Simulation summary

KCd2GaO4 (space group I-42m) / r²SCAN / enthalpy of formation -1.59 eV atom⁻¹
tetragonal LiNiIrF6 (lithium nickel iridium fluoride) (space group P4_2nm) / r2SCAN+U / enthalpy of formation -2.19 eV atom⁻¹
hexagonal SrAl2As2 (strontium aluminum arsenide) (space group P6_3/mmc) / r²SCAN / enthalpy of formation -0.82 eV atom⁻¹
trigonal Ga3Pb3SbSi2O14 (space group P321) / r²SCAN / enthalpy of formation -2.10 eV atom⁻¹
NiGa4 (space group P3121) / HSE06 / enthalpy of formation -0.18 eV atom⁻¹
LiK2F6 (space group P-62m) / PBEsol (remark: doubtful: a missing or small moment may come from starting with too little spin, or none) / enthalpy of formation -1.62 eV atom⁻¹
hexagonal La3Rh2In3 intermetallic (space group P-62m) / MS2 / enthalpy of formation -0.62 eV atom⁻¹
monoclinic C14H14Cl2CoN4 (space group P2_1) / r2SCAN+rVV10 / enthalpy of formation -0.09 eV atom⁻¹
rhombohedral Ni(ClO4)2 (nickel perchlorate) (space group R-3) / r2SCAN+rVV10 / enthalpy of formation -0.19 eV atom⁻¹
tetragonal lead tungstate / BLYP / enthalpy of formation -2.10 eV atom⁻¹; vs measured: formation enthalpy -1122 kJ/mol (298 K)
CoSbS3 (space group Pnma) / r²SCAN / enthalpy of formation -0.37 eV atom⁻¹
tetragonal CePt2GaSi (cerium platinum gallium silicide) (space group P4/nmm) / r²SCAN / enthalpy of formation -1.13 eV atom⁻¹
rhombohedral InPF6 (space group R-3) / rSCAN (remark: doubtful: it includes the strain energy of another functional's geometry) / enthalpy of formation -2.62 eV atom⁻¹
monoclinic Bi2WO6 (bismuth tungstate) (space group C2/m) / r²SCAN / enthalpy of formation -1.82 eV atom⁻¹; vs measured: Bi2WO6 (Pca21): formation enthalpy -1441 kJ/mol, or -1.659 eV/atom (oxide-melt solution calorimetry)
V2CoPtH (space group P4/mmm) / r²SCAN / enthalpy of formation -0.35 eV atom⁻¹
triclinic Li2SnPb3Cl10 (lithium tin lead chloride) (space group P1) / LDA (remark: doubtful: it includes the strain energy of another functional's geometry) / enthalpy of formation -1.47 eV atom⁻¹